r2SCAN+U predicts that SrMnHf2O6 (Pmn2_1) has a theoretical density of 7.77 g/cm3 and a decomposition energy ΔE_d (compound minus competing phases) of 60 meV/atom. PET-MAD-S 1.6 (machine-learned potential) gives D022 NbAl3 (-1% uniaxial strain along [110]) a wavenumber of the lowest-lying optical phonon at the Brillouin zone centre (negative if imaginary) of 183.2 cm⁻¹. PBEsol+DMFT at 600 K with a fixed double counting, paramagnetic predicts that YMn4Al8 (I4/mmm) (double counting: fixed, kelvin: 600) has a PM-state E_gap (DMFT) of 0.0 eV, a mass renormalisation factor within DMFT of 3.5, a DMFT electronic specific heat coefficient per formula unit of 77.6 mJ/(mol K²), a largest PM-state long-lived site magnetic moment along one axis calculated with DMFT of 1.8 μ_B and a largest DMFT instantaneous on-site magnetic moment (z component) of 2.58 μ_B. PBEsol predicts that InAl2NAs2 (I-4m2) (+1% biaxial strain in the (001) plane) has a strain energy of 1.483 meV/atom and an average in-plane normal stress (+ tensile, − compressive) of 1.276 GPa. r2SCAN+rVV10 gives ScNi (Pm-3m) (at 12 GPa) a cell volume per atom of 14.2 Å^3/atom. As measured, ScNi (Pm-3m) at ambient pressure has a volume of 15.94 Å³/atom (diffraction). HSE06 predicts that CsI3 (R-3m) has a computed smallest valence-to-conduction band separation at the same k-point of 2.71 eV. In experiments on CsI3 (Pnma), the band gap is 1.79 eV (single crystal). r2SCAN+U predicts that K2NiF6 (Fm-3m) has a magnetic moment per atom of 0.00 μB per atom. r2SCAN predicts that LaRhIr2Ga2 (Cmmm) has a theoretical density of 12.02 g/cm3, a decomposition energy ΔE_d (compound minus competing phases) of -6 meV/atom and a DOS(E_F) of 0.55 per eV per atom. r2SCAN gives AlB2-type YB2 (-1.5% biaxial strain in the (10-10) plane) a wavenumber of the lowest-lying optical phonon at the Brillouin zone centre (negative if imaginary) of 367.1 cm⁻¹, a λ of 0.406 and a conduction-electron mean free path at 300 K of 10.18 nm. phonons alone in r2SCAN, at 300 K predicts that LiPtH2 (P4/mmm) has an electronic mean free path ℓ at T = 300 K calculated with r²SCAN of 27.7 nm. revPBE predicts that AgCuIn (F-43m) (remark: without LO-TO splitting) has a highest-frequency Γ mode without LO–TO splitting of 169 cm⁻¹. r2SCAN predicts that CaCu2Ga (P6_3/mmc) has a theoretical density of 5.22 g/cm3, a decomposition energy ΔE_d (compound minus competing phases) of 8 meV/atom, a cohesive energy of 3.48 eV atom⁻¹ and a DOS(E_F) of 0.36 per eV per atom. r2SCAN predicts that GaBP2 (P-4m2) has a formation energy per atom of -0.25 eV atom⁻¹. r2SCAN+rVV10 gives Al2(SeO3)3·6H2O (P-62c) a cell volume per atom of 10.8 Å^3/atom. r2SCAN+rVV10 predicts that BaGa2GeTe6 (P1) has a cell volume per atom of 33.5 Å^3/atom. PBE predicts that Ba4SeO3 (Pm-3m) has an orientationally averaged electronic relative permittivity ε_r,∞ of 4.687, an isotropically averaged refractive index n(λ → ∞) of 2.165 and an optical anisotropy Δn (n_e − n_o) of 0.000. r2SCAN+rVV10 gives Na2ZnTiSe4 (I-4) a theoretical density of 3.66 g/cm3, a decomposition energy ΔE_d (compound minus competing phases) of 90 meV/atom and a cohesive energy of 3.59 eV atom⁻¹. r2SCAN, of the electrons alone, at long wavelengths gives NaGeP (P6_3mc) a refractive index anisotropy (Δn) of 0.650 and an optical index n of 2.994. r2SCAN gives LaSeF (P6_3/mmc) a r2SCAN high-frequency relative permittivity of 5.80. PBE gives Pa2Re (P6/mmm) a theoretical density of 17.76 g/cm3, a decomposition energy ΔE_d (compound minus competing phases) of 159 meV/atom, a cohesive energy of 7.18 eV atom⁻¹ and a DOS(E_F) of 1.74 per eV per atom. DD-r2SCANH with spin-orbit coupling predicts that rhombohedral perovskite CsGeCl3 has a computed electronic band gap of 3.21 eV. r2SCAN+rVV10 gives Hf2TaRe (Fm-3m) a maximum atomic magnetic moment μ_max of 0.92 μ_B, a net magnetization of 0.00 T, a magnitude of the spin polarization at the Fermi level of 0.0 % and an energetic preference for ferromagnetism over the lowest-lying alternative ordering of -59 meV per magnetic atom. PBEsol predicts that Mo2NiB2 (Immm) has an average linear CTE at 300 K from full quasi-harmonic PBEsol calculations of 6.0 10⁻⁶/K and a fraction of the positive thermal expansion canceled by negative-Grüneisen modes at 300 K (PBEsol) of 0.0 %. PBEsol gives Li2RhAl (F-43m) (remark: without LO-TO splitting) a highest-frequency Γ mode without LO–TO splitting of 454 cm⁻¹.